Crystal, Space group, System, Theory, Result, experiment
chalcopyrite MgGeP2(001) on c-BN(100), -, -, r2SCAN+rVV10 with HSE06 band edges, valence-band offset (MgGeP2 minus BN) 1.66 eV; conduction-band offset (MgGeP2 minus BN) -2.05 eV, -
ZrPt9Al2, P4/mmm, -, r²SCAN, real permittivity ε′ at 633 nm 16; imaginary part of the dielectric function at 633 nm 32, -
MnCoGa2, P4/mmm, -, r²SCAN, real permittivity ε′ at 633 nm 5.8; imaginary part of the dielectric function at 633 nm 24, -
Pb4SnSe4Te, Cm, "(010) surface, 4.3 Å film", r²SCAN, computed band gap Eg 1.53 eV, "bulk Pb4SnSe4Te (alloy, Fm-3m): band gap = 0.14 eV (300 K, handbook value)"